At the AM05 level, YB6 [Pm-3m] shows a volume per atom of 9.7 Å³/atom.
According to SevenNet-l3i5 (machine-learned potential), WNb2CN2 [P-6m2] has a volume per atom of 11.1 Å³/atom.
According to DFT-r2SCAN, Y2NiSi2 [Cmcm] has a volume per atom of 19.8 Å³/atom.
According to DFT-PBEsol, FeCoNiAl [P4mm] has a volume per atom of 11.4 Å³/atom.
According to Tersoff (force field), wurtzite ZnO [P63mc] (at 5 GPa) has a volume per atom of 11.4 Å³/atom. Experiment gives ZnO (P63mc) at ambient pressure a volume of 11.90 Å³/atom (293 K, diffraction).
At the DFT-PBEsol level, CrB-type CaSi [Cmcm] shows a volume per atom of 23.1 Å³/atom. In experiments on it, the volume is 24.22 Å³/atom (diffraction).
At the r²SCAN+rVV10 level, niobium(IV) oxychloride (NbOCl2) [C2/m] shows a volume per atom of 20.0 Å³/atom.
According to r²SCAN+D4, (HClO)(IClO) [P21] has a volume per atom of 23.7 Å³/atom.
According to r²SCAN+rVV10, Na2LiInP2 [Ibam] has a volume per atom of 20.9 Å³/atom.
At the HSE06+D3 level, yttrium oxide chloride (YOCl) [P4/nmm] shows a volume per atom of 16.2 Å³/atom. Measurements on it find a volume of 16.75 Å³/atom (diffraction).
According to DFT-r2SCAN, Nb6IrAl [Pm-3] has a volume per atom of 17.2 Å³/atom.
According to DFT-r2SCAN, BeB2C2 [P63/mmc] has a volume per atom of 7.8 Å³/atom.
At the r²SCANh level, RbLuW2O8 [Pbcn] shows a volume per atom of 16.0 Å³/atom.
According to r²SCAN+rVV10, Cs2PtKr [Fm-3m] has a volume per atom of 36.5 Å³/atom.
At the DFT-r2SCAN level, WC-type VN [P-6m2] shows a volume per atom of 8.5 Å³/atom. Experimentally, VN (Fm-3m) has a volume of 8.79 Å³/atom (diffraction).
At the DFT-PBEsol level, HfFeSi [Pnma] shows a volume per atom of 14.1 Å³/atom.
At the SevenNet-0 (machine-learned potential) level, antifluorite dirubidium sulfide shows a volume per atom of 40.1 Å³/atom. Experimentally, it has a volume of 37.31 Å³/atom (diffraction).
At the r²SCAN+rVV10 level, HfTiSe4 [P2/m] shows a volume per atom of 23.7 Å³/atom.
According to r²SCAN+rVV10, tungsten sulfide tetrachloride (WSCl4) [P-1] has a volume per atom of 25.6 Å³/atom. Measurements on it find a volume of 26.27 Å³/atom (diffraction).
At the PET-OMat-S+D3(BJ) (machine-learned potential) level, calcium dihydride (CaH2) [Fm-3m] shows a volume per atom of 12.8 Å³/atom. Experimentally, CaH2 (Pnma) has a volume of 12.23 Å³/atom (293 K, diffraction).
According to HSEsol, magnesium polonide (MgPo) [P63mc] has a volume per atom of 36.1 Å³/atom.
At the DFT-PBE level, thallium hafnium bromide (Tl2HfBr6) [Fm-3m] shows a volume per atom of 34.6 Å³/atom.
At the DFT-PBE level, Rb2LiNdH5 [P4/nmm] shows a volume per atom of 17.6 Å³/atom.
According to DFT-PBEsol, VZrTiN3 [I4mm] has a volume per atom of 10.1 Å³/atom.
At the r²SCAN+rVV10 level, Li4MnZr2I12 [P-31m] shows a volume per atom of 32.1 Å³/atom.
At the PET-OMat-S (machine-learned potential) level, BaMg2Sb2 [P-3m1] (P = 1.5 GPa) shows a volume per atom of 31.9 Å³/atom. In experiments on BaMg2Sb2 (P-3m1) at ambient pressure, the volume is 31.92 Å³/atom (diffraction).
According to DFT-PBEsol, ScMoC2 [P63/mmc] has a volume per atom of 10.8 Å³/atom.
According to DFT-r2SCAN, Na2Mg4Hg4Cd [Ibam] has a volume per atom of 22.8 Å³/atom.
According to DFT-PBE, ordered K0.5Li0.5Br [P4/mmm] has a volume per atom of 30.9 Å³/atom.
At the r²SCAN+U level, iron difluoride (FeF2) [Pbcn] shows a volume per atom of 12.2 Å³/atom. As measured, FeF2 (P42/mnm) has a volume of 12.17 Å³/atom (diffraction).
At the DFT-r2SCAN level, KNi2VSe4 [Pma2] shows a volume per atom of 25.9 Å³/atom.
At the DFT-r2SCAN level, Na3Cd2OsO6 [C2/m] shows a volume per atom of 12.4 Å³/atom.